First-principles data

Compound	Space group	System	Method	Remark	Result	measured
Li2Nb4O11	C2/c	-	DD-r2SCANH with spin-orbit coupling	-	calculated band gap 4.6 eV	-
Ag2RhGa	P4/mmm	-	r²SCAN	-	mean Bader charge (Ag) -0.04 e; mean Bader charge (Rh) -0.40 e; mean Bader charge (Ga) 0.48 e	-
triclinic C$_{14}$H$_4$S$_{12}$	P$\bar{1}$, No. 2	+3% strain along the [010] axis, no transverse cell relaxation	rVV10	-	calculated smallest direct gap 0.999 eV	-
alpha-gallium arsenate	-	-	r²SCAN	-	isotropic shear modulus 23.3 GPa; isotropic Young's modulus 57.7 GPa; isotropic Poisson's ratio 0.236; elastic constant C11 54.0 GPa; elastic constant C12 20.4 GPa; elastic constant C13 23.6 GPa	C11 59.32 GPa (single crystal, Brillouin spectroscopy), C12 21.1 GPa (single crystal, Brillouin spectroscopy)
monoclinic La$_4$Ni$_2$In$_3$	P2/m, No. 10	-	r²SCAN	-	interband ε2 (3 eV) 12; interband ε2 (5 eV) 7.0	-
monoclinic K$_2$Co$_3$ScF$_{12}$	C2/m, No. 12	-	r2SCAN+U	-	energy above hull 53 meV/atom; density 3.04 g/cm³	-
KSbP2S6	P21	-	r2SCAN+rVV10	-	volume 24 Å³ per atom	volume 24.63 Å³/atom (293 K, diffraction)
zircon scandium vanadate	-	-	DFT-LDA	-	calculated band gap 2.6 eV	optical gap 3.49 eV (77 K, lowest band of the luminescence excitation spectrum)
trigonal MgHf	P$\bar{3}$m1, No. 164	-	r²SCAN	-	plasma frequency 3.28 eV; rms Fermi velocity 4.21 ×10⁵ m/s; resistivity times mean free path 20.7 ×10⁻¹⁶ Ω m²; lowest plasma frequency 2.20 eV; highest plasma frequency 3.71 eV; resistivity times mean free path along best axis 16.7 ×10⁻¹⁶ Ω m²	-
trigonal TlCrTeO$_6$	P$\bar{3}$1c, No. 163	-	r²SCAN	-	field gradient Vzz (Tl) -3.39 ×10²¹ V/m²; field gradient's asymmetry (Tl) 0.01; field gradient Vzz (Cr) 0.67 ×10²¹ V/m²; field gradient's asymmetry (Cr) 0.11; quadrupole coupling size (Cr) 2.44 MHz; highest NQR line (Cr) 1.22 MHz	-
amorphous Hf0.39La0.26Al0.24Ta0.11O1.805	-	-	r2SCAN+rVV10	a learned potential made the glass	harmonic heat capacity (500 K) 0.386 J/(g K); harmonic heat capacity (600 K) 0.400 J/(g K)	-
rhombohedral InSbGeTe$_4$	R3m, No. 160	-	r2SCAN+rVV10	-	calculated band gap 0.2 eV	-
monoclinic Li$_2$FeF$_5$	C2/c, No. 15	-	r2SCAN+U	-	largest atomic moment 4.06 μB; magnetisation 0.00 T; lead of parallel spins over the best other order -18 meV per magnetic atom	-
trigonal Ba$_3$BiZr$_2$O$_9$	P$\bar{3}$m1, No. 164	-	r²SCAN	-	plasma frequency 0.25 eV; rms Fermi velocity 1.54 ×10⁵ m/s; lowest plasma frequency 0.24 eV; highest plasma frequency 0.26 eV; spin polarisation of current -17 %	-
orthorhombic LaYPdAg	Amm2, No. 38	-	r²SCAN	-	width of hyperbolic range 0.00 eV; mean interband ε2 from 800 to 2500 nm 34	-
Pb7S5Se2	I4/mmm	neutral S-on-Se antisite, 28-atom cell, from the pure elements	DFT-LDA	-	defect formation energy -0.2 eV	-
orthorhombic C$_7$H$_{14}$Br$_2$O$_3$	Pmn2$_1$, No. 31	-	r2SCAN+rVV10	-	bulk modulus 10 GPa	-
CaLaIr2Al	Imm2	-	r²SCAN	-	mean Bader charge (Ca) 1.36 e; mean Bader charge (La) 1.38 e; mean Bader charge (Ir) -2.17 e; mean Bader charge (Al) 1.59 e	-
tetragonal ordered Mg$_{0.2}$Zn$_{0.8}$O	I$\bar{4}$, No. 82	-	GGA-PBEsol	-	lowest optical phonon at the zone centre (negative if imaginary) 130.4 cm⁻¹	-
triclinic Sc$_2$FeGa$_3$	P$\bar{1}$, No. 2	-	r²SCAN	-	volume 17 Å³ per atom	-
triclinic CaMn$_2$(P$_2$O$_7$)$_2$	P1, No. 1	-	r2SCAN+U and HSE06	signs depend on the cell's orientation	piezoelectric stress coefficient (e11) -0.09 C/m²; piezoelectric stress coefficient (e12) 0.12 C/m²; piezoelectric stress coefficient (e13) 0.04 C/m²; piezoelectric stress coefficient (e14) 0.06 C/m²; piezoelectric stress coefficient (e15) 0.07 C/m²; piezoelectric stress coefficient (e16) -0.11 C/m²	-
triclinic Na$_2$BaUF$_8$	P1, No. 1	-	r2SCAN+U shifted to the HSE06 gap	-	onset of direct absorption at 1 per μm 5.00 eV; calculated onset above band gap 1.50 eV; onset of direct absorption at 10 per μm 7.10 eV; direct absorption at 589 nm 0.00 per μm; efficiency of an ideal solar cell 0.5 μm thick by direct absorption 0.1 %	-
orthorhombic HfNbC	Pmn2$_1$, No. 31	-	PET-OMat-S (machine-learned potential)	-	energy of formation -0.6 eV per atom	-
tetragonal MnCoS$_2$	P$\bar{4}$m2, No. 115	-	r2SCAN+rVV10	-	reflectance at 589 nm 46.12 %; refractive index at 589 nm 3.108; extinction coefficient at 589 nm 2.490; refractive index at 193 nm 2.389; extinction coefficient at 193 nm 1.554	-